DFT results

[DFT-r2SCAN] triclinic Cu8Ga7MoO16 in P1, No. 1 (remark: the magnetic order is undecided): net magnetic moment μ = 0.1 μ_B/atom
[r2SCAN0] EuPd2Si2 in I4/mmm (remark: in its own antiferromagnetic order): net magnetic moment μ = 0.0 μ_B/atom
[r2SCAN+rVV10] Tl2SnTeS2 in Pnma: net magnetic moment μ = 0.0 μ_B/atom
[DFT-r2SCAN] hexagonal Ti4AuInC2 in P-6m2, No. 187: net magnetic moment μ = 0.1 μ_B/atom
[r2SCAN+U+rVV10] monoclinic KGdCuO3 in C2/m, No. 12: net magnetic moment μ = 0.0 μ_B/atom
[DFT-r2SCAN] cubic Mg2Sn3O8 in P4_332, No. 212: net magnetic moment μ = 0.0 μ_B/atom
[r2SCAN+U] orthorhombic LaUPu2O8 in Pmmm, No. 47: net magnetic moment μ = 0.0 μ_B/atom
[DFT (LDA)] VFe in P21/m (remark: not the ground state): net magnetic moment μ = 0.6 μ_B/atom; vs lab value: VFe (Pm-3m): net moment = 0.41 μB/atom (roughly)
[DFT-r2SCAN] CoCr2O4 spinel (remark: not the ground state): net magnetic moment μ = 1.3 μ_B/atom; vs lab value: saturation moment per atom = 0.0257 μB (spinel)
[DFT-r2SCAN] HfCr6Ga6 in Imm2: net magnetic moment μ = 0.0 μ_B/atom
[r2SCAN+D4] orthorhombic Hf4Bi3Te in Pmmn, No. 59: net magnetic moment μ = 0.0 μ_B/atom
[r2SCAN+rVV10] orthorhombic Nb2VS4 in Pbcn, No. 60: net magnetic moment μ = 0.0 μ_B/atom